DFT results

Ga2O3 (R3m) was studied in DFT (PBEsol), where its computed band gap equals 1.94 eV. As measured, Ga2O3 (C2/m) has a band gap of 4.9 eV (direct).
CuPdTeO6 (C2/c) (at 600 K) was studied in DFT (r2SCAN), where its v_median of heat carriers along the axis of smallest κ equals 1.6 km s⁻¹ and its median relaxation time of heat-carrying phonons along the lowest-κ direction equals 5.1 ps.
Within r²SCAN+U, monoclinic Ag1 F6 Ni1 Zn1 (C2/c) is found to have a percent expansion of the a axis for 1% volume expansion of 0.10, an axial strain εb (%) at a volume strain of 1% of 0.20 and a relative change in cell parameter c (%) for a relative volume change of 1% of 0.70.
monoclinic As2 Ca2 Fe2 N1 (C2/m) was studied in DFT (r2SCAN), where its number of electrons in occupied 3d states per Fe atom equals 6.5, its centre of gravity of the occupied Fe 3d states with respect to the top of the valence band equals -3.18 eV, its number of electrons in occupied 4s states per As atom equals 1.7, its centre of gravity of the occupied As 4s states with respect to the top of the valence band equals -11.15 eV, its number of electrons in occupied 4p states per As atom equals 4.4 and its centre of gravity of the occupied As 4p states with respect to the top of the valence band equals -2.99 eV.
Within r²SCAN+rVV10, orthorhombic Ce1 Gd1 Se3 (Pnma) is found to have a V/N of 26.0 Å³/atom.
Within DFT (r2SCAN), rhombohedral Sc2 Zn2 Zr3 (R3m) is found to have a bulk modulus K of 85 GPa.
monoclinic Ga4 In2 Sr3 (C2/m) was studied in DFT (r2SCAN), where its number of electrons in occupied 4p states per Ga atom equals 2.6 and its Ga 4p-band center vs. EF (occupied states) equals -2.10 eV.
BaZnAlF7 (C2/c) (ion: Mn2+) was studied in a hybrid's calculation of manganese's light (HSE06 ΔSCF on r²SCAN+U's structure, scaled to measurement), where its emission energy Eem of Mn²⁺ equals 2.36 eV.
Within hybrid DFT (HSE06), monoclinic Br8 Ce1 Sn2 Tl1 (P2/m) is found to have a computed band gap of 3.11 eV.
Within DFT (r2SCAN), TaFe6Ge6 (P6/mmm) is found to have a net spin moment of 0.00 Bohr magnetons per atom.
Within r²SCAN+rVV10, orthorhombic C₁₅H₁₁NS (Cmc2₁) is found to have a stiffness coefficient c11 of 32.2 GPa, a stiffness coefficient c12 of 8.6 GPa, a stiffness coefficient c13 of 4.6 GPa, a stiffness coefficient c22 of 18.4 GPa, a stiffness coefficient c23 of 7.7 GPa and a stiffness coefficient c33 of 17.7 GPa.
delafossite CuInO2 (R-3m) (-1.5% uniaxial strain along [11-20]) was studied in hybrid DFT (HSE06), where its wavenumber of the lowest-lying optical phonon at the Brillouin zone centre (negative if imaginary) equals 125.6 cm-1.
Sc3PdCu2In3 (P-62m) was studied in DFT (r2SCAN), where its imaginary part of the dielectric constant due to interband transitions at 3 eV equals 11 and its imaginary part of the dielectric constant due to interband transitions at 5 eV equals 7.9.
Within PET-OMat-S (machine-learned potential), rhombohedral tristrontium dibismuthide (Sr₃Bi₂) (R-3) is found to have a wavenumber of the lowest-lying optical phonon at the Brillouin zone centre (negative if imaginary) of 45.79 cm-1.
Within r²SCAN+U, LiSrFeF6 (P21/c) is found to have a stiffness coefficient c46 of -10.4 GPa.
trigonal Fe4 Nb1 W1 (P-3m1) was studied in r²SCAN with spin–orbit coupling, where its spin magnetization μ₀M equals 1.41 T.
Within hybrid DFT (HSE06), double perovskite Ca₂CrTaO₆ is found to have a high-frequency dielectric constant ε∞ of 4.39, a refractive index of 2.09, a birefringence of 0.012, an electronic zero-frequency reflectivity R(0) of 0.125 and an electronic polarizability of 14.5 Å³ per formula unit.
Within r²SCAN, with independent particles, tetragonal Fe1 Ga2 Mn1 (I4/mmm) is found to have an extinction coefficient κ of the film at a wavelength of 365 nm of 2.95 and a film refractive index at 365 nm of 3.19.
Within hybrid DFT (HSE06), cubic Al1 Co1 Cu1 Ir1 (F-43m) is found to have a wavenumber of the lowest-lying optical phonon at the Brillouin zone centre (negative if imaginary) of 164.3 cm-1.
the cubic GeTe(110)/orthorhombic Y₃GaO₆(110) interface was studied in r²SCAN+rVV10 with HSE06 band edges, where its valence band offset ΔEv (positive if lower in Y₃GaO₆) equals 3.75 eV and its conduction band offset ΔEc (positive if lower in Y₃GaO₆) equals -1.41 eV.
trigonal Cl8 Cs3 Mn2 Tl1 (P-3m1) was studied in r²SCAN+U+rVV10, where its E above hull equals 81 meV/atom, its volumetric mass density equals 3.47 g/cm³ and its formation energy E_f calculated with spin–orbit coupling (SOC) equals -1.816 eV per atom.
Within r²SCAN with HSE06 band edges, a terbium atom occupying a strontium lattice site in monoclinic B2 Mg1 O5 Sr1 (P2₁/c) (defect formation energy minimized over growth conditions) is found to have an E_form (EF at midgap) of -0.02 eV.
Within DFT (r2SCAN), tetragonal Ge1 Mg1 O4 Zn1 (P4₁22) (at T = 600 K) is found to have a κph of 7.9 W/(m·K), a κL (isotopically pure) of 8.0 W/(m·K), a κph with boundary scattering for 100 nm grains of 5.2 W/(m·K), a thermal diffusivity due to phonons of 2.1 mm²/s, a CV per unit volume of 3.70 MJ/(m³ K) and an anharmonic phonon line width in % of frequency (heat-capacity-weighted average) of 2.7.
Within DFT (r2SCAN), tetragonal Ag1 Au1 In1 Ti1 (I-4m2) is found to have an electric field gradient Vzz at Ti of 0.36 ×10²¹ V/m², an asymmetry parameter of the electric field gradient at Ti of 0.00, a Ti NQCC (absolute value) of 2.18 MHz, a highest ν_NQR(Ti) of 0.467 MHz, an electric field gradient Vzz at Ag of 0.28 ×10²¹ V/m² and an asymmetry parameter of the electric field gradient at Ag of 0.00.
Within r²SCAN with spin–orbit coupling, free carriers (electrons) in tetragonal Ge2 Lu2 Mg1 (P4/mbm) (remark: The undoped crystal's own electrons and holes change the coefficient by 10 μV/K or more up to 10²¹ per cm³ at 300 K, up to 10²¹ at 600 K and up to 10²¹ at 900 K, and the second set's often at heavier doping and lower temperature too. Those values, of which some even have their sign reversed, hang on the overlap, and on giving electrons and holes the same relaxation time. r2SCAN can close a real gap. HSE06 gives these bands no gap) is found to have a S (900 K, doping 1e+18 cm⁻³) of 7 μV K⁻¹, a S (900 K, doping 1e+19 cm⁻³) of 7 μV K⁻¹, a S (900 K, doping 1e+20 cm⁻³) of 7 μV K⁻¹ and a S (900 K, doping 1e+21 cm⁻³) of 7 μV K⁻¹.
tetragonal Sn1 Sr4 Te5 (I4/mmm) was studied in r²SCAN with spin–orbit coupling (remark: The undoped crystal's own electrons and holes change the coefficient by 10 μV/K or more up to 10¹⁸ per cm³ at 900 K, and the second set's often at heavier doping and lower temperature too. Those values hang on the gap, and on giving electrons and holes the same relaxation time. r2SCAN usually makes a gap too narrow. HSE06 gives these bands a gap of 1.07 eV), where its intrinsic electrical conductivity in the a direction divided by the relaxation time at 600 K equals 0.0026 ×10¹⁸ per Ω m s and its intrinsic electrical conductivity in the a direction divided by the relaxation time at 900 K equals 0.072 ×10¹⁸ per Ω m s.
Within optB88-vdW, gillespite (BaFeSi₄O₁₀) is found to have a heat of formation of -2.79 eV per atom.
Within r²SCAN+rVV10, trigonal Cs1 K1 Na1 Sb1 (P-3m1) (at T = 300 K) is found to have a lattice thermal conductivity κL of an individual 100 nm crystallite along the a axis of 0.66 W/(m·K), a phonon thermal conductivity in the b direction inside one 100 nm grain of 0.66 W/(m·K) and a single-grain lattice thermal conductivity κl (c axis, 100 nm grain) of 0.43 W/(m·K).
cubic Al1 B14 Ni20(110) surface (Fm-3m) (outermost layer half a layer of B, subsurface 5 Ni and, on the other side, outermost layer half a layer of B, subsurface Ni₆AlB₆) was studied in DFT (r2SCAN), where its γ_avg equals 2.37 J m-2 and its average isotropic surface stress (positive = tensile) equals 2.6 N/m.
Within r²SCAN with spin–orbit coupling, orthorhombic Ca1 P2 Sr1 Zn1 (Cmc2₁) (remark: The undoped crystal's own electrons and holes change the coefficient by 10 μV/K or more up to 10¹⁸ per cm³ at 600 K and up to 10¹⁹ at 900 K, and the second set's often at heavier doping and lower temperature too. Those values hang on the gap, and on giving electrons and holes the same relaxation time. r2SCAN usually makes a gap too narrow. HSE06 gives these bands a gap of 0.99 eV) is found to have a conductivity-to-relaxation-time ratio (undoped, c direction, 300 K) of 1.7e-05 ×10¹⁸ per Ω m s, a conductivity-to-relaxation-time ratio (undoped, c direction, 600 K) of 0.015 ×10¹⁸ per Ω m s and a conductivity-to-relaxation-time ratio (undoped, c direction, 900 K) of 0.19 ×10¹⁸ per Ω m s.
Within MACE-MPA-0 (machine-learned potential), orthorhombic Ru1 Si1 Y2 (Amm2) is found to have a wavenumber of the lowest-lying optical phonon at the Brillouin zone centre (negative if imaginary) of 100.2 cm-1.
the InSb₀.₉₃₇₅As₀.₀₆₂₅/Mg₀.₀₆₂₅Cd₀.₉₃₇₅Te heterojunction (substrate: InSb(110)) was studied in HSE06 with spin–orbit coupling (remark: a layer has next to no gap), where its valence band offset ΔEv (positive if lower in Mg0.0625Cd0.9375Te) equals 0.746 eV, its computed band gap of InSb0.9375As0.0625 equals -0.047 eV and its computed band gap of Mg0.0625Cd0.9375Te equals 1.359 eV.